HSE gives pseudocubic cadmium indium selenide a volume per atom of 29.5 Å³ per atom. GGA-PBEsol gives BaAl2GaSi (I4mm) an electronic DOS in a window of about ±0.4 eV centered on the Fermi energy of 0.399 states/eV per atom, an isotropic shear modulus μ (Hill approximation) of 33.12 GPa, a VRH Young's modulus of 84.06 GPa, a C$_{11}$ of 93.55 GPa, a C$_{12}$ of 34.00 GPa and a C$_{13}$ of 53.47 GPa. Experiment gives RuAs2 (Pnnm) a thermal conductivity of 16 W/(m K) (polycrystal, 295 K, laser flash). r²SCAN gives marcasite-type ruthenium diarsenide (Pnnm, orthorhombic) (temperature: 300 K) an a-axis lattice thermal conductivity of 34 W m-1 K-1, a LTC along the b-axis of 34 W m-1 K-1 and a lattice thermal conductivity κ$_{l}$ in the c direction of 37 W m-1 K-1. r2SCAN+rVV10 predicts that Pt$_{2}$NiRb$_{2}$S$_{4}$ (Fmmm, orthorhombic) has a NN Ni–S separation of 2.21 Å, a NN Pt–S separation of 2.35 Å and a NN Rb–S separation of 3.44 Å. HSE06+SOC gives TeSe$_{2}$ (R$\bar{3}$m, rhombohedral) a thermoelectric power of the undoped crystal parallel to the a axis at 300 K of -309 μV K⁻¹, a thermoelectric power of the undoped crystal parallel to the a axis at 600 K of -151 μV K⁻¹, a thermoelectric power of the undoped crystal parallel to the a axis at 900 K of -102 μV K⁻¹, an undoped thermopower at 300 K with ∇T along c of 34 μV K⁻¹, an undoped thermopower at 600 K with ∇T along c of 114 μV K⁻¹ and an undoped thermopower at 900 K with ∇T along c of 156 μV K⁻¹. r²SCAN predicts that TiNaKO$_{3}$ (C2/c, monoclinic) has a Bader partial charge averaged over K sites of 0.84 e, a Bader partial charge averaged over Na sites of 0.87 e, a Bader partial charge averaged over Ti sites of 2.22 e and a Bader partial charge averaged over O sites of -1.31 e. HSE predicts that C$_{16}$H$_{14}$CuN$_{8}$ (P2$_{1}$/c, monoclinic) has a maximum magnitude of the atomic-sphere moment μ(Cu) of 0.70 μB. PET-MAD-S 1.6 (machine-learned potential) predicts that In$_{3}$AgLa$_{2}$ (P3m1, trigonal) (pressurized to 6 GPa) (remark: without LO-TO splitting) has a highest optical phonon frequency at Γ of 178 cm⁻¹. r²SCAN gives CoPd2In2 (P3m1) a total magnetic moment per atom of 0.40 μB/atom. r2SCAN+rVV10 gives the (0001) surface of InGeTe3 (R-3) a surface ionisation energy I at the semilocal level of 5.25 eV and a surface semilocal EA of 4.61 eV. r2SCAN+rVV10 predicts that UMgBa$_{3}$S$_{6}$ (R$\bar{3}$c, rhombohedral) has a calculated smallest direct gap of 0.76 eV. HSE predicts that Al$_{2}$MgSiO$_{6}$ (R3, rhombohedral) has a volume per atom of 8.6 Å³ per atom. HSE gives Sr3V5O12 (I41/acd) a calculated E$_{g}$ of 2.04 eV. r²SCAN gives Al$_{6}$Co$_{5}$Fe$_{5}$Si$_{4}$ (P4/m, tetragonal) a largest local moment of 0.43 μB, a μ_0M_s of 0.01 T and a magnitude of the spin polarisation of the Fermi-level density of states of 11 %. r2SCAN+rVV10 gives Mg6SnSe8 (Fm-3m) a calculated E$_{g}$ of 0.87 eV. r²SCAN gives fluoborite (Mg$_{3}$BO$_{3}$F$_{3}$) (temperature: 600 K) a cubic anharmonic force as a percentage of the harmonic force at classical thermal displacements of 21, a 4ph percentage of the scattering rate of heat-carrying modes of 11 and a percentage contribution of tunneling to thermal conductivity of 13. r²SCAN predicts that GaFe$_{15}$Ge$_{4}$ (P4/mmm, tetragonal) has a Ga atomic magnetic moment μ(Ga) of -0.17 μB. r2SCAN+rVV10 gives KSrP (Pnma) an electron density-of-states effective mass of 0.26 m₀, an electron effective density of states (Nc) at 300 K of 3.4e+18 cm⁻³, a ΔE to next CB of 0.28 eV, a hole effective mass m$_{h}$* of 5.9 m₀, a m$_{dh}$* of 8.8 m₀ and an effective density of states in the valence band at 300 K of 6.5e+20 cm⁻³. r2SCAN+rVV10 gives cadmium silicon phosphide (P$\bar{4}$m2, tetragonal) a total magnetic moment per atom of 0.00 μB/atom. r²SCAN predicts that RhV$_{5}$Si$_{2}$ (P$\bar{4}$m2, tetragonal) has a λ of 0.57, a relative contribution of the three lowest phonon branches to λ of 17 %, a superconducting transition temperature of 4.0 K, a superconducting Tc from anisotropic theory of 4.6 K, a McMillan T$_{c}$ of 4.4 K and a Tc (Allen-Dynes) of 4.5 K. r²SCAN predicts that a (10$\bar{1}$6)-oriented surface of InPt$_{2}$Dy (P6$_{3}$/mmc, hexagonal) has a surface energy γ of 1.33 J/m². DSH gives HfSrBaS$_{4}$ (P2$_{1}$/m, monoclinic) a calculated smallest direct gap of 4.232 eV. r²SCAN predicts that InCu$_{5}$Pt$_{6}$ (P2/m, monoclinic) has an interband ε$_{2}$ at 3 eV of 13 and an interband ε$_{2}$ at 5 eV of 5.3. r²SCAN predicts that InIrMg$_{2}$Ba (P4/mmm, tetragonal) has a Ba 5d partial density of states at the Fermi level per eV per Ba atom of 1.10, an Ir 5d partial density of states at the Fermi level per eV per Ir atom of 0.40, an In 5s partial density of states at the Fermi level per eV per In atom of 0.006 and an In 5p partial density of states at the Fermi level per eV per In atom of 0.34. r²SCAN gives Al$_{2}$Sr$_{3}$As$_{4}$ (C2/c, monoclinic) a B$_{0}$ of 49 GPa. Experimentally, GaFe3 (Fm-3m) has an ordered moment of 1.5 μB (for Fe, 298 K, site A). TASK gives D03 GaFe$_{3}$ an electronic DOS in a window of about ±0.4 eV centered on the Fermi energy of 0.670 states/eV per atom, a DOS spin polarization near E$_{F}$ of -57.87 % and a largest single-site spin moment (m$_{max}$) of 2.677 μB. r²SCAN predicts that Al$_{2}$Ag$_{2}$Cu$_{3}$ (C2/m, monoclinic) has a Cu 3d orbital occupancy per atom of 9.8, a barycentre of the filled part of the Cu 3d band referenced to the Fermi energy of -3.41 eV, an Ag 4d orbital occupancy per atom of 9.8, a barycentre of the filled part of the Ag 4d band referenced to the Fermi energy of -5.62 eV, an Al 3p orbital occupancy per atom of 2.7 and a barycentre of the filled part of the Al 3p band referenced to the Fermi energy of -3.95 eV. r²SCAN gives GaRuSc$_{4}$ (P4/mmm, tetragonal) a mean-field transition temperature T$_{MF}$ of 345 K and a width of the magnon spectrum of 517 meV. In the lab, Mg3P2 (Ia-3) shows a density of 2.055 g/cm³. HSE gives magnesium phosphide (C2/m, monoclinic) a lattice parameter a of 15.71 Å, a b-axis lattice constant of 3.987 Å, a cell length c of 9.672 Å, a theoretical density of 2.256 g/cm^3, a nearest-neighbor distance averaged over all atoms of 2.528 Å and an interaxial angle β in the conventional cell of 100.6 deg. r2SCAN+SOC gives Nb3VSe6 (P6322) a MAE/V of 0.059 MJ/m³, a magnetocrystalline energy of 0.075 meV per magnetic atom and a spin-only magnetisation of 0.12 T. r²SCAN gives SrScP$_{2}$O$_{8}$ (C2/m, monoclinic) a DOS at the Fermi level of 0.29 per eV per atom. r²SCAN gives AuF$_{4}$ (Fdd2, orthorhombic) (temperature: 300 K) a frequency ω at which the normalized cumulative κ$_{L}$ reaches 50% of 31 cm⁻¹ and a frequency ω at which the normalized cumulative κ$_{L}$ reaches 90% of 95 cm⁻¹.